First-principles data

When orthorhombic La<sub>6</sub>Cu<sub>2</sub>Zn in Immm, #71 is calculated with DFT (r2SCAN), the cell volume per atom is 30 Å3/atom. When MgMoO4 (C2/m) is measured, the volume is 13.23 Å³/atom (293 K, diffraction). When triclinic magnesium molybdate in P-1, #2 is calculated with DFT (r2SCAN), the cell volume per atom is 11 Å3/atom. We ran DFT (r2SCAN) on rhombohedral Y<sub>6</sub>UO<sub>12</sub> in R-3, #148 and found that its cell volume per atom is 14 Å3/atom. When tetragonal Hf<sub>5</sub>Mn<sub>4</sub>Ga in P4/mmm, #123 is calculated with DFT-PBEsol, the cell volume per atom is 16 Å3/atom. When orthorhombic Ca<sub>2</sub>ZnIn<sub>2</sub> in Amm2, #38 is calculated with DFT (r2SCAN), the cell volume per atom is 26 Å3/atom. We ran DFT (r2SCAN) on CsNiO2 in C2/m and found that its cell volume per atom is 22 Å3/atom. When GaBP2 in P3m1 (+0.8% biaxial strain in the (11-20) plane) is calculated with PET-MAD-S 1.6 (machine-learned potential), the cell volume per atom is 16 Å3/atom. When tetragonal Pd<sub>12</sub>InBi<sub>3</sub> in P4/mmm, #123 is calculated with DFT (r2SCAN), the cell volume per atom is 17 Å3/atom.